Computed values

r2SCAN predicts that HfPtCuSi₂ (space group I4̄m2) has a calculated band gap of 0.00 eV.
HSE06 predicts that KUS₂ (space group R3̄m) has a calculated band gap of 0.11 eV.
HSE06 predicts that KRb₃Br₃ClF₄ (space group Amm2) has a calculated band gap of 3.73 eV.
HSE06 predicts that RbF·H₂O (space group Pnma) has a calculated band gap of 7.60 eV.
HSE06 predicts that NiSnP (space group F-43m) has a calculated band gap of 0.00 eV.
r2SCAN+rVV10 predicts that Sc2TaS5 (space group C2/m) has a calculated band gap of 0.00 eV.
r2SCAN predicts that Zr₂PdZn₃ (space group Fmmm) has a calculated band gap of 0.00 eV.
HSE06 gives C₈H₁₈N₂O₁₂Se₂V₂ (space group P1̄) a calculated band gap of 3.93 eV.
r2SCAN gives Ba₂ZnAl (space group Imm2) (-2.25% isotropic strain within the (100) plane) a calculated band gap of 0.00 eV.
GW (G₀W₀@HSE06) gives KCdPS₄ (space group I4̄) a calculated band gap of 4.78 eV.
GW (G₀W₀@r2SCAN) gives Mg₂RuH₆ (space group Fm3̄m) a calculated band gap of 4.75 eV.
AM05+SOC gives 1T-VSe₂ (space group P3̄m1) a calculated band gap of 0.00 eV.
HSE06 predicts that NaCaTiTaO6 (space group P21) has a calculated band gap of 4.30 eV.
HSE06 gives Na₂PuGeTe₄ (space group P2/m) (remark: HSE06 closes the semilocal gap, though in our runs on magnetic salts it nearly always widened so narrow a gap, so its electrons may have settled in another state) a calculated band gap of 0.00 eV.
PBEsol predicts that BaAuSn (space group P6₃/mmc) has a calculated band gap of 0.00 eV.
QSGW predicts that Sr₂HfPbO₆ (space group R3) has a calculated band gap of 5.24 eV.
HSE06 predicts that Rh₂CoAl (space group Fm3̄m) has a calculated band gap of 0.00 eV.
HSE06 gives SrMnSeO₆ (space group P312) a calculated band gap of 3.31 eV.
DD-r2SCANH with spin-orbit coupling gives Cu₂ZnSiTeS₃ (space group P1) a calculated band gap of 2.35 eV.
HSE06 predicts that NiFeCl6 (space group C2/m) has a calculated band gap of 1.06 eV.
HSE06 predicts that scheelite-type YVO4 (space group I41/a) (-4.5% uniaxial strain along [001]) has a calculated band gap of 4.44 eV. In experiments on unstrained YVO4 (zircon, I41/amd), the band gap is 3.8 eV (single crystal, optical absorption and reflectance).
HSE06 gives Li3TlCl6 (space group R3) a calculated band gap of 3.51 eV.
HSE06 predicts that YIn₃N₄ (space group Cm) has a calculated band gap of 1.34 eV.
HSE06 gives CdGe₃Br₈ (space group R3̄m) a calculated band gap of 3.22 eV.
HSE03 predicts that LaNiN₂ (space group P4/mmm) has a calculated band gap of 0.00 eV.
r2SCAN+U predicts that V₄OF₁₁ (space group P1) has a calculated band gap of 1.37 eV.
GAM predicts that the (010) surface of Ga2Ti2O7 (space group P21/c) (4.9 Å film) has a calculated band gap of 2.77 eV.
HSE06 predicts that SrNb₂O₄ (space group Pbcm) has a calculated band gap of 1.86 eV.
HSE06 predicts that K2MgI2Br2 (space group C2/m) has a calculated band gap of 4.58 eV.
HSE06 predicts that CsBaPO₄ (space group P2₁/m) has a calculated band gap of 6.21 eV.
r2SCAN+rVV10 gives UCI (space group C2/m) a calculated band gap of 0.00 eV.
HSE06 gives C₁₆H₁₂BClN₂ (space group P2₁) a calculated band gap of 2.69 eV.